Simulation summary

At the r2SCAN level, V3Ge2Si4 (C222) shows an atomic volume of 13 Å³ per atom.

According to r2SCAN+rVV10, Fr2NaCmI6 (Fm-3m) has an atomic volume of 46 Å³ per atom.

At the HSE06 level, Ba6Ga2O (P21/c) shows an atomic volume of 39 Å³ per atom.

According to r2SCAN+rVV10, Rb2Tl2PbBr6 (C2/m) has an atomic volume of 39 Å³ per atom.

At the MS1 level, NaLaHf2O6 (R3) shows an atomic volume of 13 Å³ per atom.

According to r2SCAN, CsOsWO6 (Imma) has an atomic volume of 15 Å³ per atom.

At the PBEsol level, Cu2SiS2Se (Imm2) shows an atomic volume of 18 Å³ per atom.

According to r2SCAN, Li4Hg4In3 (P2/m) has an atomic volume of 21 Å³ per atom.

According to r2SCAN+rVV10, Hg3In4I4 (P-1) has an atomic volume of 34 Å³ per atom.

In experiments on USn3 (Pm-3m), the volume is 24.49 Å³/atom (diffraction). At the HSE12s level, USn3 (Pm-3m) (remark: not the ground state; doubtful) shows an atomic volume of 26 Å³ per atom.

Experimentally, TiPtSn (F-43m) has a volume of 19.48 Å³/atom (diffraction). According to r2SCAN, half-Heusler TiPtSn has an atomic volume of 20 Å³ per atom.

According to r2SCAN, BaMgIn6 (P4/mmm) has an atomic volume of 29 Å³ per atom.

According to r2SCAN, ScTiS (P4/nmm) has an atomic volume of 18 Å³ per atom.

In the lab, unstrained MgTa2O6 (P42/mnm) shows a volume of 11.38 Å³/atom (diffraction). According to PET-OMat-S+D3(BJ) (machine-learned potential), MgTa2O6 (P42/mnm) (+1.5% isotropic strain within the (001) plane) has an atomic volume of 12 Å³ per atom.

At the HSE06 level, V3Ga3Al2 (Pmmm) shows an atomic volume of 14 Å³ per atom.

In the lab, PdSe2 (Pbca) at ambient pressure shows a volume of 21.20 Å³/atom (diffraction). At the GAM level, PdSe2 (Pa-3) (at 10 GPa) shows an atomic volume of 20 Å³ per atom.

Experimentally, NaVO3 (Cc) has a volume of 13.74 Å³/atom (diffraction). According to HSE06, α-NaVO3 (C2/c) has an atomic volume of 14 Å³ per atom.

According to rigid-ion Morse (force field), Mg2ZnO3 (P3m1) (pressure: 12 GPa) has an atomic volume of 10 Å³ per atom.

At the r2SCAN level, NiPt3 (Pnma) shows an atomic volume of 14 Å³ per atom.

At the r2SCAN level, ordered RbGaSi0.5Ge0.5 (P-6m2) shows an atomic volume of 29 Å³ per atom.

According to r2SCAN, W3Ge4 (I4/mmm) has an atomic volume of 15 Å³ per atom.

At the PBEsol level, anti-K2NiF4-type Ca4Bi2O shows an atomic volume of 26 Å³ per atom.

At the r2SCAN level, TiPt6Sn (Fm-3m) shows an atomic volume of 16 Å³ per atom.

According to r2SCAN+D3(BJ)-ATM, ordered ZnS0.25Te0.75 (Pmm2) has an atomic volume of 26 Å³ per atom.

According to r2SCAN, CoIr3Sb4Se4 (R3) has an atomic volume of 20 Å³ per atom.

At the r2SCAN level, AgCrSnSe3 (Cmcm) shows an atomic volume of 24 Å³ per atom.

At the r2SCAN level, ScAgTe2 (P-3m1) shows an atomic volume of 26 Å³ per atom.

At the SevenNet-0 (machine-learned potential) level, Co2PtAl3 (P4/mmm) (remark: doubtful: it relaxed to a cell whose proportions differ from the given one's by over 8%) shows an atomic volume of 13 Å³ per atom.

At the SevenNet-0 (machine-learned potential) level, chalcopyrite MgGeP2 (-2% isotropic strain within the (100) plane) shows an atomic volume of 22 Å³ per atom.

According to r2SCAN, Lu3Y13O24 (P1) has an atomic volume of 15 Å³ per atom.

According to r2SCAN, Cu2ZnGeSe2STe (P1) has an atomic volume of 22 Å³ per atom.

In the lab, NaBeAs (P63/mmc) shows a volume of 18.85 Å³/atom (diffraction). According to PBEsol+D3(BJ), NaBeAs (P4/nmm) has an atomic volume of 16 Å³ per atom.